Computed values

phonons alone in r2SCAN, at 300 K gives Zr4B2C2O (space group P-3m1, No. 164) a mean free path of electrons at 300 K in r2SCAN of 17.7 nm. r2SCAN meta-GGA predicts that the Cu-Au compound Cu4Au (space group I4/m, No. 87) has an electrons per atom (filled shells, Cu 3d) of 9.8, a band centre from the Fermi level (filled shells, Cu 3d) of -2.81 eV, an electrons per atom (filled shells, Au 5d) of 9.7 and a band centre from the Fermi level (filled shells, Au 5d) of -5.21 eV. Experimentally, unstrained CuGaSe2 (I-42d) has a volume of 21.76 Å³/atom (293 K, diffraction). r2SCAN meta-GGA gives chalcopyrite copper gallium diselenide (ε_biax = +0.5% in the (100) plane) a volume of 21.9 Å³/atom. r2SCAN meta-GGA gives the Ti-Rh-Au compound Ti2RhAu6 (space group C2/m, No. 12) a site moments (Ti) of 0.05 μB. r2SCAN+rVV10 predicts that a film of BaMg2Bi2(0001) (P-3m1) on Ba5Nb4O15(0001) (P-3m1) has a work of separation of 0.79 J/m² and a shortest distance across of 1.98 Å. r2SCAN meta-GGA predicts that magnesium aluminum oxide (MgAl6O10) (space group Cm, No. 8) has a calculated band gap of 2.80 eV. As measured, MoO2F2 (phase not stated) has a density of 3.49 g/cm³ (298 K). r2SCAN+rVV10 gives molybdenum difluoride dioxide (space group Cmcm, No. 63) a shear modulus of 31.2 GPa, a Young's modulus of 74.5 GPa, a Poisson ratio of 0.19, a density of 4.37 g/cm³, a hydrostatic bulk modulus of 32.0 GPa and a universal anisotropy index of 1.2. r2SCAN meta-GGA gives the Mg-Ru-Sn compound MgRuSn4 (space group I4/mcm, No. 140) an absorption of a small sphere in water (400 to 700 nm) of 9.0 μm²/μm³ and an absorption of a small sphere in water (700 to 1350 nm) of 2.0 μm²/μm³. r2SCAN+U shifted to the HSE06 gap gives SrCr(AsO4)2 (space group C2/m, No. 12) a refractive index at 589 nm (at 15° from c) of 1.94, a refractive index at 589 nm (at 16° from b) of 1.96 and a refractive index at 589 nm (nearly perpendicular to the bc plane) of 2.27. r2SCAN meta-GGA gives the Y-Zn-Bi compound Y5Zn2Bi (space group I4/mcm, No. 140) a states at Fermi level with spin-orbit coupling of 0.63 per eV per atom. r2SCAN meta-GGA gives yttrium nickel aluminum sulfide (Y3NiAlS7) (space group P63, No. 173) a distance to the next valence band of its spin of 0.00 eV. r2SCAN meta-GGA gives MgSc2Zr3N6 (space group C2/m) an elastic constant (C46) of 7.4 GPa. r2SCAN meta-GGA gives yttrium scandium hafnium phosphide (YSc2HfP4) (space group P2/m, No. 10) (remark: metallic, and in good metals electrons carry most of the heat) a bulk over shear modulus of 1.42, a longitudinal sound speed of 6.43 km/s, a transverse sound speed of 3.88 km/s, a mean sound speed of 4.29 km/s, a Debye temperature of 475 K and a minimum lattice thermal conductivity of 1.1 W/(m K). In the lab, V2O3 (R-3c) shows a work function of 4.9 eV (photoemission spectroscopy). r2SCAN meta-GGA gives a (10-14) slab of karelianite (vanadium sesquioxide) a work function of 4.15 eV. DFT-LDA gives a (100) slab of indium gallium aluminum arsenide (In2Ga2AlAs5) (space group I-4m2, No. 119) (film thickness 4.1 Å) a surface electron affinity of 3.91 eV. r2SCAN+U predicts that CuTeF6 (space group P-1, No. 2) has an energy above hull of 119 meV/atom, a density of 4.47 g/cm³ and a formation energy with spin-orbit coupling of -1.980 eV/atom. r2SCAN meta-GGA gives Mg2Au2Al3 (space group C2/m) a mean Bader charge (Mg) of 1.59 e, a mean Bader charge (Au) of -3.30 e and a mean Bader charge (Al) of 1.14 e. r2SCAN+U predicts that BaCuAs2O7 (space group P21/c, No. 14) has a largest spin moment within a sphere of 0.73 μB and a best other order less best altermagnet of -0.4 meV per magnetic atom. r2SCAN meta-GGA predicts that MgPt9Ga2 (space group P4/mmm) has an electrons per atom (filled shells, Pt 5d) of 9.0, a band centre from the Fermi level (filled shells, Pt 5d) of -3.40 eV, an electrons per atom (filled shells, Ga 4s) of 1.3, a band centre from the Fermi level (filled shells, Ga 4s) of -6.64 eV, an electrons per atom (filled shells, Ga 4p) of 2.1 and a band centre from the Fermi level (filled shells, Ga 4p) of -4.97 eV. r2SCAN meta-GGA gives zirconium platinum germanide (ZrPtGe) (space group Pnma, No. 62) an interband ε2 (0.5 eV) of 28, an interband ε2 (0.75 eV) of 21, an interband ε2 (1 eV) of 24, an interband ε2 (1.25 eV) of 32, an interband ε2 (1.5 eV) of 29 and an interband ε2 (2 eV) of 23. r2SCAN+rVV10, against HSE06's band edges predicts that an Au_Mg center in magnesium cadmium telluride (MgCdTe2) (space group P-4m2, No. 115) has a defect's acceptor level, above the valence-band top of 0.94 eV and a defect's deepest level, from the nearer band edge of 0.94 eV. r2SCAN+rVV10 gives C13H16N2O2S (space group P-1, No. 2) an elastic constant (C45) of -4.3 GPa, an elastic constant (C46) of -3.0 GPa and an elastic constant (C56) of 1.7 GPa. r2SCAN+rVV10 predicts that the Sr-Mg-Bi compound SrMg5Bi4 (space group P-3m1, No. 164) has a bulk modulus of 40 GPa. r2SCAN+rVV10 predicts that silver indium gallium selenide (Ag3InGa8Se14) (space group Cm, No. 8) has a volume of 25.0 Å³/atom. PET-OMat-S (machine-learned potential) predicts that lithium magnesium tin telluride (Li2MgSnTe4) (space group I-4, No. 82) has a lowest optical phonon at the zone centre (negative if imaginary) of 40.86 cm⁻¹. r2SCAN+U+rVV10 and PBEsol+U gives vanadium tungsten selenide (V3WSe8) (space group Cm, No. 8) (remark: signs depend on the cell's orientation) a piezoelectric stress coefficient (e31) of 0.06 C/m², a piezoelectric stress coefficient (e32) of 0.08 C/m², a piezoelectric stress coefficient (e33) of 0.82 C/m² and a piezoelectric stress coefficient (e35) of -0.08 C/m². r2SCAN meta-GGA predicts that a (11-20) slab of lanthanum molybdenum nitride (LaMoN3) (space group R3c, No. 161) (half a layer of N termination above half a layer of N and N, from the bulk band edges) has a surface ionization energy of 5.34 eV. EAM (force field) predicts that TiTaW4 (space group Cmmm) has a bulk modulus of 241 GPa. r2SCAN with spin–orbit coupling predicts that holes in the valence band of lanthanum magnesium antimonide (LaMg3Sb3) (space group R-3, No. 148) (remark: The undoped crystal's own electrons and holes change the coefficient by 10 μV/K or more up to 10¹⁸ per cm³ at 900 K, and the second set's often at heavier doping and lower temperature too. Those values hang on the gap, and on giving electrons and holes the same relaxation time. r2SCAN usually makes a gap too narrow. HSE06 gives these bands a gap of 0.97 eV) has a highest power factor over relaxation time (300 K) of 3.7 ×10¹⁰ W/(m K² s), a highest power factor over relaxation time (600 K) of 12 ×10¹⁰ W/(m K² s) and a highest power factor over relaxation time (900 K) of 22 ×10¹⁰ W/(m K² s). r2SCAN meta-GGA gives defect chalcopyrite zinc thiogallate a rms displacement along one axis at 0 K (Zn) of 0.048 Å, a rms displacement along one axis at 0 K (Ga) of 0.043 Å and a rms displacement along one axis at 0 K (S) of 0.051 Å. r2SCAN+rVV10 gives calcium cobalt oxide (CaCo2O4) (space group Pnma, No. 62) (partner: Pd(001)) a work of adhesion to Pd(001) by r2SCAN+rVV10 of 1.85 J/m², a wetting ratio with Pd(001) by r2SCAN+rVV10 of 0.44 and an energy of the interface with Pd(001) by r2SCAN+rVV10 of 2.63 J/m². r2SCAN with spin–orbit coupling predicts that holes in the valence band of HfGe2O6 (space group C2/c, No. 15) has a Seebeck coefficient at 900 K (doping 1e+18 per cm³) of 824 μV/K, a Seebeck coefficient at 900 K (doping 1e+19 per cm³) of 626 μV/K, a Seebeck coefficient at 900 K (doping 1e+20 per cm³) of 428 μV/K and a Seebeck coefficient at 900 K (doping 1e+21 per cm³) of 234 μV/K.